Values from experiment

KP5Pb2O15 (Pc, 46 atoms per cell, 296 K, diffraction) by measurement -> cell volume V 647.1 Å³, or 14.07 Å³ per atom
Tb2CuB8O16 (P21/c, 54 atoms per cell, diffraction) by measurement -> cell volume V 532.8 Å³, or 9.87 Å³ per atom
PtIn2 (cubic, Fm-3m, Z = 4) by measurement -> cell volume V 258 Å³, or 21.50 Å³ per atom
CuH6C4N8 (P21/c, Z = 2, 298 K, diffraction) by measurement -> cell volume V 453.5 Å³, or 11.93 Å³ per atom
Eu2H4Pd (Pnma, 28 atoms per cell, diffraction) by measurement -> cell volume V 390.1 Å³, or 13.93 Å³ per atom
ScF3 (cubic, A-site-vacant perovskite, Pm-3m, Z = 1) by measurement -> cell volume V 64.48 Å³, or 16.12 Å³ per atom
GaMo4Se8 (F-43m, 52 atoms per cell, 100 K, diffraction) by measurement -> cell volume V 1049 Å³, or 20.17 Å³ per atom
CaSe (B1, Fm-3m, 8 atoms per cell) by measurement -> cell volume V 208.7 Å³, or 26.09 Å³ per atom
GaH4C4N2Cl3 (C2/c, Z = 4, 123 K, diffraction) by measurement -> cell volume V 798.8 Å³, or 14.27 Å³ per atom
K2Zr3OF12 (R-3m, hexagonal axes, 108 atoms per cell, diffraction) by measurement -> cell volume V 1478 Å³, or 13.69 Å³ per atom
GdBa2Cu3O6 (tetragonal, P4/mmm, Z = 1, oxygen-deficient) by measurement -> cell volume V 177.5 Å³, or 14.79 Å³ per atom
Na2NiH6C4N4O3 (P-1, 80 atoms per cell, 295 K, diffraction) by measurement -> cell volume V 988.3 Å³, or 12.35 Å³ per atom
PrFe4Sb12 (skutterudite, Im-3, 34 atoms per cell) by measurement -> cell volume V 760.8 Å³, or 22.38 Å³ per atom
YCd (Pm-3m, 2 atoms per cell, diffraction) by measurement -> cell volume V 51.44 Å³, or 25.72 Å³ per atom
AgAsS2 (trechmannite, R-3, Z = 18, synthetic, hexagonal axes) by measurement -> cell volume V 1543 Å³, or 21.43 Å³ per atom
PbO (α, tetragonal, P4/nmm, Z = 2) by measurement -> cell volume V 79.12 Å³, or 19.78 Å³ per atom
SrZnSO (P63mc, 8 atoms per cell, powder diffraction refinement) by measurement -> cell volume V 153.9 Å³, or 19.23 Å³ per atom
Na3PrB2O6 (P21/c, 48 atoms per cell, 293 K, diffraction) by measurement -> cell volume V 600.6 Å³, or 12.51 Å³ per atom
AuIn2 (fluorite, Fm-3m, 12 atoms per cell) by measurement -> cell volume V 274.9 Å³, or 22.91 Å³ per atom
SrGe (Cmcm, 8 atoms per cell, diffraction) by measurement -> cell volume V 227.7 Å³, or 28.46 Å³ per atom
Mn23C6 (face-centred cubic, Fm-3m, 116 atoms per cell) by measurement -> cell volume V 1181 Å³, or 10.18 Å³ per atom
TaIr3 (Pm-3m, Z = 1, diffraction) by measurement -> cell volume V 58.82 Å³, or 14.70 Å³ per atom
LaSb3Pd (Pbcm, 40 atoms per cell, 298 K, diffraction) by measurement -> cell volume V 1025 Å³, or 25.63 Å³ per atom
WC0.50 (alloy, β''-W2C (α-W2C), C6 anti-CdI2 type, P-3m1, Z = 2) by measurement -> cell volume V 36.88 Å³, or 12.29 Å³ per atom